DFT results

r²SCAN predicts that Mn6ScGe6 [P6/mmm, No. 191] has a real part of the dielectric function at 633 nm of 1.7 and an ε2 at 633 nm of 24.

PBEsol predicts that Li2GeN2 [I4/mmm, No. 139] has a lowest zone-center optical phonon frequency (negative if imaginary) of 167.1 cm^-1, an average ε∞ of 4.350, an orientation-averaged phonon thermal conductivity at 300 K of 9.887 W/mK, a phonon thermal conductivity κph in the plane normal to c at 300 K of 8.948 W/mK, a lattice thermal conductivity κL along c at 300 K of 11.77 W/mK and an average κL at 300 K (isotopically pure) of 10.28 W/mK.

r²SCAN predicts that Ti2Te3 [R-3, No. 148] ((10-10) in-plane biaxial strain of +3%) has an average DOS within approximately ±0.2 eV of the Fermi level of 0.748 states/eV per atom, a strain energy of 14.82 meV/atom and an average in-plane normal stress (+ tensile, − compressive) of 2.944 GPa.

r²SCAN+rVV10 predicts that ZnH6S4O16 [P2_1/c, No. 14] has a zinc electric field gradient (Vzz) of 1.61 ×10²¹ V/m², an asymmetry parameter η of the Zn EFG tensor of 0.64, a size of the Zn NMR quadrupolar coupling CQ of 4.74 MHz and a highest ν_NQR(Zn) of 1.33 MHz.

r²SCAN + SOC gives CdAg2GeTe3Se [Cm, No. 8] (remark: The undoped crystal's own electrons and holes change the coefficient by 10 μV/K or more up to 10¹⁸ per cm³ at 300 K, up to 10¹⁹ at 600 K and up to 10²⁰ at 900 K, and the second set's often at heavier doping and lower temperature too. Those values, of which some even have their sign reversed, hang on the gap, and on giving electrons and holes the same relaxation time. r2SCAN usually makes a gap too narrow. HSE06 gives these bands a gap of 0.50 eV) a S (undoped, τ ∝ 1/DOS, 300 K) of -270 μV/K, a S (undoped, τ ∝ 1/DOS, 600 K) of -140 μV/K and a S (undoped, τ ∝ 1/DOS, 900 K) of -98 μV/K.

Measurements on LiSrSb (Pnma) find a volume of 27.29 Å³/atom (diffraction). HSE06 gives LiSrSb [P6_3/mmc, No. 194] a volume per atom of 28.0 Å^3/atom.

r²SCAN with the gap of VASP's G0W0@r²SCAN, with independent particles predicts that cubic NiO (gap: G0W0, wavelength: 365, period: 100, width: 30, height: 150) has a real part of the film's complex refractive index at 365 nm of 2.87 and an Im(ñ) of the film at 365 nm of 0.00.

r²SCAN predicts that RbK2CmV2O8 [P-3m1, No. 164] has a valence-band hole effective mass within the ab plane of 6.3 m_0.